compound  symmetry  system  theory  remark  result  experimental value
monoclinic IKMoO6  No. 14  3d5/2 core orbital of iodine  HSE06  -  E_B referred to the valence-band maximum (VBM) 618.00 eV  -
hexagonal GaSiTh  No. 191  -  the RPA on the bulk modulus (on r2SCAN's orbitals)  -  RPA bulk modulus 106 GPa  -
Y5Br8  C2/m  -  r2SCAN+rVV10  -  density of states at the Fermi level 0.26 per eV per atom  -
full-Heusler TiFe2Ge  Fm-3m  -  r²SCAN  -  incompressibility 233 GPa  -
tetragonal Al2Cu2MgPd2Zr  No. 115  -  r²SCAN  -  Cu–Al nearest-neighbor distance 2.67 angstrom; Mg–Cu nearest-neighbor distance 2.67 angstrom; Pd–Al nearest-neighbor distance 2.70 angstrom; Zr–Pd nearest-neighbor distance 2.70 angstrom  -
tetragonal CRe2Ta  No. 139  -  r²SCAN  -  incompressibility 350 GPa  -
rhombohedral CaRh9Y2  No. 166  -  r²SCAN  -  width of the energy range where the principal components of Re ε differ in sign 0.00 eV; average interband contribution to Im(ε) in the 800–2500 nm range 59  -
tetragonal strontium hydride bromide  No. 129  at 300 kelvin  r²SCAN  -  κ_L ∥ a (within one 100 nm grain) 3.3 W/(m K); phonon thermal conductivity in the b direction inside one 100 nm grain 3.3 W/(m K); lattice thermal conductivity along the c axis within a single 100 nm grain 2.1 W/(m K)  -
orthorhombic AsErPd  No. 62  -  r²SCAN  -  stiffness coefficient c44 58.2 GPa; stiffness coefficient c55 52.2 GPa; stiffness coefficient c66 70.4 GPa  -
RbLiNpS3  Cmcm  -  HSE06  -  calculated min. direct gap 2.80 eV  -
tetragonal La3Ni4O2P4  No. 139  (001) surface plane, top layer P, then 2 Ni  r²SCAN  -  work function φ 5.21 eV  -
tetragonal La5PtSe4  No. 139  -  r2SCAN+rVV10  -  C_abs/V of a small sphere in water (400–700 nm) 22 μm²/μm³; C_abs/V of a small sphere in water (700–1350 nm) 17 μm²/μm³  -
orthorhombic Cu2O5Pr2  No. 55  -  r2SCAN+U  -  incompressibility 125 GPa  -
tetragonal As4Ga2MgSn  No. 121  Sn antisite on the Ga site  HSE06  -  ε(0/+1) − E_v 1.17 eV; E_c − ε(0/+1) 0.00 eV  -
trigonal Mo2S5Te3W2  No. 156  neutral vacant Te site (site 1 of 3), 48-atom supercell  rVV10  -  net spin magnetization integrated over the cell 0.088 μB; highest spin magnetic moment among all atomic sites 0.021 μB  -
tetragonal Co3Fe  No. 139  -  r2SCAN + spin-orbit coupling  -  spin magnetization μ₀M 2.16 T  -
rhombohedral MgSTe3Zn3  No. 160  -  PBEsol  doubtful  static ε_r 10.6  -
tetragonal Hf2In  No. 140  (211) surface plane  r2SCAN+rVV10  -  surface energy σ 1.78 J/m2  -
hexagonal Ga3NiRh2Zr3  No. 189  -  r²SCAN  -  ρ × λ (worst axis) 54.8 ×10⁻¹⁶ Ω m²  -
Sr3O(CO4)  I4/mcm  S on O's site, site 16l at 0.12 0.62 0.33  r2SCAN with HSE06 band edges  -  zero-phonon energy for hole capture at a centre of charge -2 5.13 eV; lattice relaxation energy for hole capture by the -2 charge state 1.68 eV; average phonon energy for hole capture in charge state -2 88 meV; classical barrier ΔE_b for non-radiative hole capture in the -2 charge state 1.78 eV; luminescence band maximum for radiative capture of a hole by the defect with charge -2 3.46 eV; spectral width of the emission at T = 300 K (h⁺ capture, initial q = -2) 0.94 eV  -
Mg5PdAg4  P4/mmm  -  r²SCAN  -  V_zz at the Pd nucleus 1.18 ×10²¹ V/m²; EFG asymmetry parameter η at the Pd site 0.00; modulus of the palladium nuclear quadrupole coupling e²Qq/h 18.8 MHz; highest Pd NQR frequency 5.65 MHz  -
trigonal Co4Pd  No. 164  (10-11) surface plane, 8.8 Å thin film  r²SCAN  -  surface energy σ 2.09 J/m2  -
Li2SnF6  P42/mnm  electrons  HSE06 + spin-orbit coupling  -  peak thermoelectric power factor per relaxation time at 600 K 9.9 ×10¹⁰ W/(m K² s); peak thermoelectric power factor per relaxation time at 900 K 17 ×10¹⁰ W/(m K² s)  -
huntite-type YbAB  -  at 600 kelvin  r²SCAN  -  median mean free path of heat carriers 3.9 nm; median group velocity v_g of the heat carriers 3.1 km/s; κ-weighted median phonon relaxation time 1.0 ps  -
cubic AgRuZn2  No. 225  -  PBEsol  -  electrical resistivity at 300 K 5.0 micro-ohm cm  -
orthorhombic RbSb  No. 19  -  BEEF-vdW  -  cell volume per atom 46.1 Å³ per atom  volume = 42.17 Å³/atom (diffraction)
orthorhombic BrNiS  No. 59  -  r2SCAN+rVV10  -  ρ × λ (worst axis) 87.5 ×10⁻¹⁶ Ω m²  -
monoclinic Al2Ga3InMn6  No. 8  -  r²SCAN  -  total magnetic moment per atom 1.44 μ_B/atom  -
film of monoclinic Ni3Sn4(100) on tetragonal TaO2(100)  -  -  r2SCAN+rVV10  -  shortest interatomic distance across the interface 1.89 angstrom  -
Y2Mg3Fe2  Cmmm  -  r²SCAN  -  density of states at the Fermi level 0.58 per eV per atom  -
3R-silver indium oxide  -  (01-12) surface plane  r2SCAN+rVV10  -  surface energy σ 0.96 J/m2  -
orthorhombic AsAuCs2  No. 63  -  PET-MAD-S 1.6 (machine-learned potential)  -  cell volume per atom 37.3 Å³ per atom  -